CaHfO3/LaScO3 heterojunction (substrate: CaHfO3(001)) by a dielectric-dependent hybrid with spin–orbit coupling -> hole barrier from the first layer into the second -0.510 eV, calculated first layer's gap 6.698 eV, calculated second layer's gap 6.201 eV
barium zinc oxysulfide (Cmcm, orthorhombic) by HSE06+D3 -> calculated band gap 3.3 eV; vs experiment: band gap 3.9 eV (powder, diffuse reflectance)